First-principles data

Compound	Space group	System	Functional	Remark	Result	measured
V₃KO₆	C2/c, #15	-	r²SCAN+U	-	ΔE_f -2.42 eV atom⁻¹	-
GaIn₃As₂Sb₂	Cm, #8	-1.2% biaxial strain parallel to (010)	r²SCAN	-	energy relative to the unstrained structure 2.783 meV/atom; mean biaxial stress (tension positive) -1.229 GPa	-
Th₂Se₄SCl	Pmm2, #25	-	r²SCAN+rVV10	-	ΔE_f -1.71 eV atom⁻¹	-
Ca₈K₂O₉	R-3m, #166	-	r²SCAN	-	crystal density 2.90 g/cm³; cohesion energy 5.15 eV atom⁻¹; DOS at the Fermi level 0.191 per eV per atom	-
CoY	P6₃/mmc, #194	-	r²SCAN	-	atomic volume 20.4 A^3/atom	-
ScSr₂O₃Cl	P4/nmm, #129	-	r²SCAN+rVV10	-	crystal density 4.35 g/cm³; formation energy ΔE_cp relative to the most competing phases -26 meV/atom; cohesion energy 5.96 eV atom⁻¹	-
MnReB₄	P-6m2, #187	-	r²SCAN	-	net spin moment 0.00 μB/atom	-
wurtzite GaP	P63mc	+0.5% uniaxial strain along [1-100]	GGA-PBEsol	-	atomic volume 20.1 A^3/atom	unstrained GaP (F-43m): volume 20.24 Å³/atom (diffraction)
Se₄S₄	P2/c, #13	-	r²SCAN+rVV10	-	relative mass taken up as O₂ in the first step 28.8 %	-
Au₂Tl₂P₂Se₆	C2/m, #12	-	HSE	-	computed E_g^dir 1.69 eV	-
V₂DySrO₆	P-1, #2	-	r²SCAN+U	4f moments left out	net spin moment 0.00 μB/atom	-
MnFe2O4	Imma	-	r²SCAN+U	-	ΔE_f -1.80 eV atom⁻¹	MnFe2O4 (Fd-3m): formation enthalpy -1230 kJ/mol (298 K, thermochemical tables)
Al₂NP	R-3m, #166	-	LDA	-	frequency of the lowest Γ-point optical mode (negative values denote imaginary frequencies) 230.0 cm⁻¹	-
CuZr	P4/nmm, #129	-	rVV10	-	ΔE_f -0.15 eV atom⁻¹	-
PdNa₂S₂	Immm, #71	-	HSE	-	computed bandgap 1.62 eV	-
InAl₃PAs₂Sb	Pmm2, #25	-	MACE-MPA-0 (machine-learned potential)	-	K_0 67 GPa	-